{"formula": "tetragonal copper tin phosphide (CuSnP2)", "sg": "I-42d, no. 122", "xc": "DFT (r2SCAN)", "first-neighbor distance r(Cu–P) [Å]": 2.26, "first-neighbor distance r(Sn–P) [Å]": 2.54}
{"formula": "orthorhombic hafnium oxide (Hf4O)", "sg": "Fdd2, no. 43", "case": "(010)-oriented surface, 13.9 Å thick layer", "xc": "MACE-MPA-0 (machine-learned potential)", "specific surface energy [J/m^2]": 2.15}
{"formula": "orthorhombic bismuth iron aluminum oxide (Bi2Fe2Al2O9)", "sg": "Pbam, no. 55", "xc": "r²SCAN+U", "theoretical energy band gap [eV]": 3.28}
{"formula": "orthorhombic Sc3As2S", "sg": "Immm, no. 71", "case": "-3% biaxial (100) strain at constant perpendicular cell length", "xc": "rSCAN", "remark": "doubtful: the average over energy may be far from the value at the Fermi level itself, and can even change the other way", "density of states N(E) averaged over approximately E_F ± 0.2 eV [states/eV per atom]": 0.274}
{"formula": "monoclinic Ni-In-Ga compound NiInGa4", "sg": "P21/m, no. 11", "xc": "DFT (r2SCAN)", "E_form [eV per atom]": -0.09}
{"formula": "cubic dysprosium nickel antimonide (DyNiSb)", "sg": "F-43m, no. 216", "case": "holes", "xc": "r²SCAN+SOC", "remark": "The undoped crystal's own electrons and holes change the coefficient by 10 μV/K or more up to 10¹⁹ per cm³ at 600 K and up to 10²⁰ at 900 K, and the second set's often at heavier doping and lower temperature too. Those values hang on the gap, and on giving electrons and holes the same relaxation time. In the DFT code and without spin-orbit coupling, HSE06 gives these bands a gap of 0.45 eV", "Seebeck coefficient at 300 K and a carrier concentration of 1e+18 cm⁻³ [uV/K]": 478, "Seebeck coefficient at 300 K and a carrier concentration of 1e+19 cm⁻³ [uV/K]": 285, "Seebeck coefficient at 300 K and a carrier concentration of 1e+20 cm⁻³ [uV/K]": 121, "Seebeck coefficient at 300 K and a carrier concentration of 1e+21 cm⁻³ [uV/K]": 33}
{"formula": "hexagonal sodium lithium arsenide (Na2LiAs)", "sg": "P63/mmc, no. 194", "xc": "DFT (r2SCAN)", "average QTAIM atomic volume of Na [Å³]": 10.7, "average QTAIM atomic volume of Li [Å³]": 4.4, "average QTAIM atomic volume of As [Å³]": 60.1}
{"formula": "cubic Y-Ag-Au compound YAg4Au", "sg": "F-43m, no. 216", "xc": "DFT (r2SCAN)", "real permittivity ε′ at 633 nm": -4.2, "ε_2 at 633 nm": 16}
{"formula": "orthorhombic Ca-Ni-In compound CaNiIn", "sg": "Pnma, no. 62", "xc": "DFT (r2SCAN)", "Ni 3d orbital occupancy per atom": 9.0, "DOS-weighted average of E − E_F over occupied Ni 3d states [eV]": -1.37, "In 5s orbital occupancy per atom": 1.4, "DOS-weighted average of E − E_F over occupied In 5s states [eV]": -5.66, "In 5p orbital occupancy per atom": 2.7, "DOS-weighted average of E − E_F over occupied In 5p states [eV]": -2.32}
{"formula": "monoclinic indium selenide (In2Se3)", "sg": "Cm, no. 8", "experiment": "In2Se3 (hexagonal): density 5.8 g/cm³ (298 K)", "xc": "r²SCAN+D3(BJ)", "unit-cell parameter a [Å]": 6.980, "length of lattice vector b [Å]": 3.939, "unit cell dimension c [Å]": 9.804, "density ρ [g cm⁻³]": 5.946, "mean nearest-neighbour distance [Å]": 2.634, "average distance between Se and its 3 nearest neighbours [Å]": 2.686}
{"formula": "hexagonal hafnium telluride (HfTe)", "sg": "P-6m2, no. 187", "xc": "DFT (r2SCAN)", "density of states N(E) averaged over approximately E_F ± 0.2 eV [states/eV per atom]": 0.114}
{"formula": "rhombohedral Rb2Rh(IO3)6", "sg": "R-3, no. 148", "xc": "DFT (r2SCAN)", "m_h (∥ ab) [mₑ]": 34, "hole effective mass along [001] [mₑ]": 37}
{"formula": "triclinic C26H38N2", "sg": "P-1, no. 2", "xc": "r²SCAN+rVV10", "electric field gradient V_zz at N [×10²¹ V/m²]": -10.9, "asymmetry parameter of the electric field gradient at N": 0.05, "absolute value of the nuclear quadrupole coupling constant of nitrogen [MHz]": 5.41, "highest pure quadrupole resonance frequency of nitrogen [MHz]": 4.12}
{"formula": "SrNi2V2O8", "sg": "R-3", "xc": "r²SCAN+U", "largest phonon frequency in the Brillouin zone [cm⁻¹]": 982, "highest long-wavelength LO phonon frequency ω_LO [cm⁻¹]": 973, "mean phonon frequency [cm⁻¹]": 375, "Debye characteristic temperature from the first moment of the phonon spectrum [K]": 719, "maximum phonon gap [cm⁻¹]": 264, "zero-point energy (ZPE) [meV/atom]": 69.7}
{"formula": "orthorhombic Sc-Ni-Ga compound ScNi2Ga", "sg": "Cmcm, no. 63", "xc": "MACE-MPA-0 (machine-learned potential)", "E_form [eV per atom]": -0.52}
{"formula": "HfZrN", "sg": "P3m1", "xc": "DFT (r2SCAN)", "imaginary dielectric function ε_2 (interband only) at 0.5 eV": 13, "imaginary dielectric function ε_2 (interband only) at 0.75 eV": 23, "imaginary dielectric function ε_2 (interband only) at 1 eV": 22, "imaginary dielectric function ε_2 (interband only) at 1.25 eV": 20, "imaginary dielectric function ε_2 (interband only) at 1.5 eV": 14, "imaginary dielectric function ε_2 (interband only) at 2 eV": 17}
{"formula": "rhombohedral Cd3ZnSeTe3", "sg": "R3m, no. 160", "xc": "hybrid DFT (HSE06)", "wavenumber of the lowest-lying optical phonon at the Brillouin zone centre (negative if imaginary) [cm⁻¹]": 26.43}
{"formula": "RbAuNpSe3", "sg": "Cmcm", "xc": "r²SCAN+rVV10", "electric field gradient V_zz at Rb [×10²¹ V/m²]": 1.67, "asymmetry parameter of the electric field gradient at Rb": 0.70, "absolute value of the nuclear quadrupole coupling constant of rubidium [MHz]": 5.40, "highest pure quadrupole resonance frequency of rubidium [MHz]": 2.91}
{"formula": "orthorhombic Cs2MoO4 (010) surface", "xc": "r²SCAN+rVV10", "specific surface energy [J/m^2]": 0.33}
{"formula": "orthorhombic silver bismuth indium sulfide (AgBi2InS5)", "sg": "Cmc21, no. 36", "case": "Dy_Bi, lattice site 4a (0 0.35 0.28), growth environment most favourable for its incorporation", "xc": "r²SCAN with HSE06 band edges", "remark": "further charges may be stable", "ΔH_f (E_F = E_VBM + E_g/2) [eV]": 0.59}
{"formula": "Si", "case": "(P_Si + Si_i) complex", "xc": "hybrid DFT (HSE06)", "remark": "P_Si–Si_i(0) has rearranged away from the named sites", "pair binding energy (P_Si^+1 + Si_i^-1 ⇌ (P_Si-Si_i)^0, positive means attraction) [eV]": 1.29}
{"formula": "amorphous Ta2O5", "case": "interstitial N, mean over sites, Fermi level at the valence band's top, against N2 molecules", "xc": "DFT (r2SCAN)", "remark": "the same calculation in HSE06 failed its lab check; a learned potential made the glass", "formation energy for q = +1 [eV]": 1.67, "formation energy for q = 0 [eV]": 3.32, "formation energy for q = -1 [eV]": 5.56, "formation energy for q = -2 [eV]": 7.97, "formation energy for q = -3 [eV]": 9.69}
{"formula": "orthorhombic PbHfO3", "sg": "Pbam, no. 55", "experiment": "band gap 3.4 eV (perovskite, optical measurement)", "xc": "r²SCAN0", "theoretical direct gap E_g^dir [eV]": 4.92}
{"formula": "cubic Nb-Rh-Co compound NbRhCo4", "sg": "F-43m, no. 216", "xc": "r²SCAN+rVV10", "net spin moment [μB per atom]": 1.20}